Calculated properties

When Fe2(PO4)3 [R-3c, #167] is calculated with r²SCAN+U, the energy above hull (E_hull) is 184 meV/atom, the DOS at the Fermi level is 0.17 per eV per atom, the band value of the electronic specific heat coefficient is 6.8 mJ/(mol K²) and the ρ_calc is 2.69 g/cm^3.
When CaAg4Al8 [I4/mmm] is calculated with r²SCAN, the energy above hull (E_hull) is 28 meV/atom, the cohesive energy (E_coh) is 3.38 eV atom⁻¹, the DOS at the Fermi level is 0.24 per eV per atom, the band value of the electronic specific heat coefficient is 7.4 mJ/(mol K²) and the ρ_calc is 5.00 g/cm^3.
We ran r²SCAN+rVV10 on an amorphous solid of 57.5% SiO2, 18.3% CaO, 9.9% MgO, 11.0% Na2O, 3.3% Li2O by moles (remark: a learned potential made the glass) and found that its phonon entropy at room temperature is 2.07 k_B per atom and its ZPVE is 86.9 meV/atom.
We ran DFT-LDA on NaCl-type InTe and found that its α_V/3 (300 K) is 18.81 ×10⁻⁶ K⁻¹, its mean Gruneisen parameter ⟨γ⟩ (300 K) is 2.119, its constant-pressure heat capacity at room temperature is 51.44 J/(mol K) and its 298.15 K entropy is 96.92 J/(mol K). As measured, InTe (I4/mcm) has a heat capacity of 50.68 J/(mol K) (298.15 K, adiabatic calorimetry) and a standard entropy of 25.26 cal/(mol K) (298 K).
We ran r²SCAN+rVV10 on CaAg2F6 [P-1] and found that its constant-volume heat capacity (Cv, 50 K) is 42.3 J/(mol K), its constant-volume heat capacity (Cv, 100 K) is 104.4 J/(mol K), its constant-volume heat capacity (Cv, 200 K) is 173.7 J/(mol K), its constant-volume heat capacity (Cv, 298 K) is 198.9 J/(mol K), its constant-volume heat capacity (Cv, 600 K) is 217.8 J/(mol K) and its constant-volume heat capacity (Cv, 1000 K) is 222.3 J/(mol K).
When Ca2AgGa3Ge4 [P-4m2, #115] is calculated with r²SCAN, the energy above hull (E_hull) is 130 meV/atom, the cohesive energy (E_coh) is 3.38 eV atom⁻¹, the DOS at the Fermi level is 0.27 per eV per atom, the band value of the electronic specific heat coefficient is 6.3 mJ/(mol K²) and the ρ_calc is 5.50 g/cm^3.
We ran r²SCAN on Rh5Cu5B2 [F-43m, #216] and found that its energy above hull (E_hull) is 1 meV/atom, its cohesive energy (E_coh) is 5.09 eV atom⁻¹, its DOS at the Fermi level is 0.48 per eV per atom, its band value of the electronic specific heat coefficient is 13.6 mJ/(mol K²) and its ρ_calc is 10.14 g/cm^3.
When Ca3Y4Te8 [C2/m, #12] is calculated with r²SCAN+rVV10, the energy above hull (E_hull) is 22 meV/atom, the cohesive energy (E_coh) is 4.69 eV atom⁻¹, the DOS at the Fermi level is 0.28 per eV per atom, the band value of the electronic specific heat coefficient is 9.9 mJ/(mol K²), the ρ_calc is 5.22 g/cm^3 and the ΔE_f with SOC is -1.742 eV atom⁻¹.
We ran r²SCAN on TiCu4Zn3 [P4/mmm, #123] and found that its energy above hull (E_hull) is 52 meV/atom, its cohesive energy (E_coh) is 3.18 eV atom⁻¹, its DOS at the Fermi level is 0.39 per eV per atom, its band value of the electronic specific heat coefficient is 7.28 mJ/(mol K²) and its ρ_calc is 8.04 g/cm^3.
When ordered Mo0.5W0.5Si2 [Cmmm, #65] is calculated with PBEsol+DMFT, the Sommerfeld coefficient is 0.534 mJ/(mol K²).
When L12 Ni3Sn is calculated with PBEsol+DMFT, the Sommerfeld coefficient is 9.072 mJ/(mol K²). Experiment gives Ni3Sn (P63/mmc) a Sommerfeld coefficient of 9 mJ/(mol K²) (from the heat capacity, on a polycrystal).
When NaNb3O8 [P2_1/c, #14] is calculated with r²SCAN, quasi-harmonic to first order, at constant pressure, with the electrons' part, if any, the constant-pressure heat capacity C_p at room temperature computed with the r2SCAN functional is 228 J/(mol K).
We ran r²SCAN on BaBiRuO6 [P312, #149] and found that its constant-volume heat capacity (Cv, 50 K) is 41.4 J/(mol K), its constant-volume heat capacity (Cv, 100 K) is 82.8 J/(mol K), its constant-volume heat capacity (Cv, 200 K) is 144.0 J/(mol K), its constant-volume heat capacity (Cv, 298 K) is 177.3 J/(mol K), its constant-volume heat capacity (Cv, 600 K) is 210.6 J/(mol K) and its constant-volume heat capacity (Cv, 1000 K) is 218.7 J/(mol K).
When Ti2GaC MAX phase [P63/mmc] is calculated with r²SCAN, quasi-harmonic to first order, at constant pressure, with the electrons' part, if any, the constant-pressure heat capacity C_p at room temperature computed with the r2SCAN functional is 81.2 J/(mol K).
When Sc4PNS2 [P2/m, #10] is calculated with r²SCAN, the energy above hull (E_hull) is 107 meV/atom, the cohesive energy (E_coh) is 5.73 eV atom⁻¹, the DOS at the Fermi level is 0.34 per eV per atom, the band value of the electronic specific heat coefficient is 6.40 mJ/(mol K²) and the ρ_calc is 3.66 g/cm^3.
We ran r²SCAN on CaMg14Sn [Amm2, #38] and found that its energy above hull (E_hull) is 84 meV/atom, its cohesive energy (E_coh) is 1.87 eV atom⁻¹, its DOS at the Fermi level is 0.42 per eV per atom, its band value of the electronic specific heat coefficient is 16.0 mJ/(mol K²), its ρ_calc is 2.20 g/cm^3 and its ΔE_f with SOC is -0.037 eV atom⁻¹.
When IrCuS4 [Cmmm, #65] is calculated with PBEsol+DMFT (remark: doubtful: the run may have ended in a false, metastable or unconverged electronic or spin state), the Sommerfeld coefficient is 11.250 mJ/(mol K²).
When Hf2Ti3C4 [C2/m, #12] is calculated with r²SCAN, the energy above hull (E_hull) is 51 meV/atom, the cohesive energy (E_coh) is 7.30 eV atom⁻¹, the DOS at the Fermi level is 0.25 per eV per atom, the band value of the electronic specific heat coefficient is 5.40 mJ/(mol K²), the ρ_calc is 8.26 g/cm^3 and the ΔE_f with SOC is -0.941 eV atom⁻¹.
When Cu3TaTe3Se [R3m] is calculated with r²SCAN+rVV10, the S_vib at 50 K is 45.6 J/(mol K), the S_vib at 100 K is 122.4 J/(mol K), the S_vib at 200 K is 236.8 J/(mol K), the S_vib at 298 K is 312.0 J/(mol K), the S_vib at 600 K is 448.0 J/(mol K) and the S_vib at 1000 K is 549.6 J/(mol K).
When CaRhAl5 [P4/mmm, #123] is calculated with PBEsol+DMFT, the Sommerfeld coefficient is 4.998 mJ/(mol K²).
We ran r²SCAN on SrYRh6B4 [Pmmm, #47] and found that its energy above hull (E_hull) is 22 meV/atom, its cohesive energy (E_coh) is 5.96 eV atom⁻¹, its DOS at the Fermi level is 0.33 per eV per atom, its band value of the electronic specific heat coefficient is 9.4 mJ/(mol K²) and its ρ_calc is 8.73 g/cm^3.
We ran PBEsol+DMFT on A15 V3Ir and found that its Sommerfeld coefficient is 8.108 mJ/(mol K²).
When Mg2HfTa3N6 [C2/m, #12] is calculated with r²SCAN, the energy above hull (E_hull) is 110 meV/atom, the cohesive energy (E_coh) is 6.59 eV atom⁻¹, the DOS at the Fermi level is 0.25 per eV per atom, the band value of the electronic specific heat coefficient is 7.1 mJ/(mol K²), the ρ_calc is 11.18 g/cm^3 and the ΔE_f with SOC is -1.382 eV atom⁻¹.
When La2Pd2Ge3 [Cmcm, #63] is calculated with r²SCAN, the energy above hull (E_hull) is 41 meV/atom, the cohesive energy (E_coh) is 4.87 eV atom⁻¹, the DOS at the Fermi level is 0.44 per eV per atom, the band value of the electronic specific heat coefficient is 7.21 mJ/(mol K²) and the ρ_calc is 7.93 g/cm^3.